intermetallic Ba<sub>2</sub>Pd<sub>2</sub>Al (Fdd2, no. 43) was studied in r²SCAN, where its average Bader charge of Ba equals 1.13 e, its average Bader charge of Pd equals -1.50 e and its average Bader charge of Al equals 0.73 e.
Within HSE06 + spin-orbit coupling, the In<sub>0.3125</sub>Ga<sub>0.6875</sub>As<sub>0.625</sub>Sb<sub>0.375</sub>/InSb<sub>0.1875</sub>As<sub>0.8125</sub> heterojunction on a (001) InAs substrate is found to have a ΔE<sub>c</sub> (InSb0.1875As0.8125 relative to In0.3125Ga0.6875As0.625Sb0.375) of -0.244 eV, a ΔE<sub>v</sub> (In0.3125Ga0.6875As0.625Sb0.375 relative to InSb0.1875As0.8125) of 0.132 eV, a computed energy gap of In<sub>0.3125</sub>Ga<sub>0.6875</sub>As<sub>0.625</sub>Sb<sub>0.375</sub> of 0.224 eV and a computed energy gap of InSb0.1875As0.8125 of 0.112 eV.
Within r²SCAN, Li3Tc2O6 (C2/m) is found to have a hole effective mass at 3° from the a axis of 1.8 m₀, an effective hole mass parallel to b of 2.9 m₀ and a hole effective mass at 3° from the normal to the ab plane of 28 m₀.
the calcium zirconium bismuth nitride Ca<sub>2</sub>Zr<sub>10</sub>Bi<sub>2</sub>N<sub>5</sub> (I-4m2, no. 119) was studied in r²SCAN, where its modulus of rigidity equals 53 GPa and its Young modulus equals 137 GPa.
Within r²SCAN+rVV10, the (011) facet of cesium thulium zinc telluride CsTmZnTe<sub>3</sub> (Cmcm, no. 63) (Zn-terminated, with Te beneath) (remark: 4f levels left out) is found to have a mean in-plane tensile surface stress of 0.2 N/m.
Ca4SeTe3 (R3m) was studied in PET-OMat-S (machine-learned potential), where its elastic constant C<sub>44</sub> equals 2.32 GPa, its Poisson's ratio from the Hill-averaged bulk and shear moduli equals 0.431, its polycrystalline P-wave velocity equals 3.219 km s⁻¹, its polycrystalline transverse sound velocity equals 1.123 km s⁻¹ and its Debye temperature (elastic) equals 108.9 K.
Within r²SCAN, NiCo6Ag (P4/mmm) (at 6 GPa) is found to have a net spin moment of 1.50 μB per atom.
Hole carriers in BaCu<sub>2</sub>GeS<sub>4</sub> (P3<sub>1</sub>21, no. 152) was studied in r²SCAN + spin-orbit coupling, where its Seebeck coefficient S at T = 900 K and doping concentration 1e+18 cm⁻³ equals 710 μV/K, its Seebeck coefficient S at T = 900 K and doping concentration 1e+19 cm⁻³ equals 514 μV/K, its Seebeck coefficient S at T = 900 K and doping concentration 1e+20 cm⁻³ equals 319 μV/K and its Seebeck coefficient S at T = 900 K and doping concentration 1e+21 cm⁻³ equals 148 μV/K.
Within r²SCAN, the magnesium cobalt boride Mg<sub>3</sub>Co<sub>7</sub>B<sub>2</sub> (R-3m, no. 166) is found to have a ρλ product along the least favorable axis of 114 ×10⁻¹⁶ Ω m².
The (10-10) facet of BaZn(CO<sub>3</sub>)F<sub>2</sub> (P6<sub>3</sub>/m, no. 176) (terminated by half a layer of Ba, with O beneath) was studied in r²SCAN, where its outward relaxation of surface Ba atoms relative to the slab center equals -0.27 angstrom.
Within r²SCAN+rVV10, WMo3Te4Se4 (P3m1) is found to have a slope of E<sub>g</sub> versus pressure of 40.0 meV/GPa, a computed volume deformation potential of the band gap a<sub>V</sub> of -1.46 eV, a computed dE_g^dir/d ln V of -1.46 eV and a bulk modulus B of 36.4 GPa.
cadmium gallium oxide (CdGa<sub>2</sub>O<sub>4</sub>) (Imma, no. 74) was studied in HSE06, where its ΔH<sub>f</sub> equals -1.60 eV atom⁻¹. In the lab, CdGa2O4 (Fd-3m) shows a formation enthalpy of -324.1 kcal/mol (298 K).
intermetallic Ag<sub>8</sub>Ga<sub>2</sub>Sn (Imm2, no. 44) was studied in r²SCAN, where its optical absorption per unit volume of a small spherical particle in water between 400 and 700 nm equals 18 μm²/μm³ and its optical absorption per unit volume of a small spherical particle in water between 700 and 1350 nm equals 2.8 μm²/μm³.
Within r²SCAN+U and HSE06, the magnesium chromium oxide Mg<sub>2</sub>Cr<sub>2</sub>O<sub>7</sub> (P-1, no. 2) is found to have a static ε<sub>r</sub> of 8.7.
Within r²SCAN+rVV10, ScHBrCl (P6<sub>3</sub>mc, no. 186) is found to have an average volume per atom of 18.0 Å³/atom.
Within HSE06, cubic thulium sesquioxide is found to have an average volume per atom of 14.0 Å³/atom. Measurements on it find a volume of 14.43 Å³/atom (diffraction).
Within PET-OMat-S (machine-learned potential), the potassium silver tin chloride KAgSnCl<sub>6</sub> (P312, no. 149) is found to have an elastic constant C<sub>44</sub> of 4.69 GPa, a Poisson's ratio from the Hill-averaged bulk and shear moduli of 0.361, a polycrystalline P-wave velocity of 2.563 km s⁻¹, a polycrystalline transverse sound velocity of 1.194 km s⁻¹ and a Debye temperature (elastic) of 126.8 K.
Within r²SCAN, TiTaWAl (P4mm) is found to have a modulus of rigidity of 78.1 GPa, a Young modulus of 204 GPa, a transverse contraction ratio of 0.31, a ρ of 11.1 g/cm³, a bulk modulus B of 177 GPa and a Ranganathan–Ostoja-Starzewski anisotropy index of 0.14.
CaAg2NiF6 (Pmmn) was studied in r²SCAN+U, where its site-averaged Ni spin moment (incl. induced contributions) equals 2 μ_B.
Within r²SCAN+rVV10, Pu<sub>3</sub>I<sub>3</sub>Cl<sub>5</sub> (Amm2, no. 38) is found to have a net spin moment of 0.49 μB per atom.
Within r²SCAN, intermetallic Mg<sub>16</sub>Al<sub>12</sub>Sn (Cm, no. 8) is found to have an ω<sub>p</sub> of 3.81 eV, an RMS Fermi velocity of 5.63 ×10⁵ m/s, a ρλ of 21.4 ×10⁻¹⁶ Ω m², a minimum plasma energy ħω_p of 3.71 eV, a max. plasma freq. of 3.91 eV and a figure of merit ρλ along the optimal transport axis of 19.9 ×10⁻¹⁶ Ω m².
KGaAs<sub>2</sub>O<sub>7</sub> (P-1, no. 2) was studied in r²SCAN + spin-orbit coupling, where its magnitude of the valence-band spin splitting equals 0.00 meV, its valence-band spin-splitting coefficient α equals 0.00 eV Å, its spin-orbit-induced spin splitting in the conduction band equals 0.00 meV and its k-linear conduction-band spin-splitting coefficient equals 0.00 eV Å.
Rb<sub>2</sub>Nb<sub>3</sub>O<sub>5</sub>Cl<sub>7</sub> (C2/c, no. 15) was studied in r²SCAN, where its E<sub>hull</sub> equals 0.0 meV atom⁻¹, its E<sub>coh</sub> per atom equals 4.92 eV atom⁻¹ and its ρ equals 3.28 g/cm³.
intermetallic Sr<sub>5</sub>Au<sub>4</sub>Sn (P4/mmm, no. 123) was studied in r²SCAN, where its ω<sub>p</sub> equals 4.60 eV, its RMS Fermi velocity equals 6.26 ×10⁵ m/s, its ρλ equals 16.0 ×10⁻¹⁶ Ω m², its minimum plasma energy ħω_p equals 3.20 eV, its max. plasma freq. equals 5.16 eV and its figure of merit ρλ along the optimal transport axis equals 12.6 ×10⁻¹⁶ Ω m².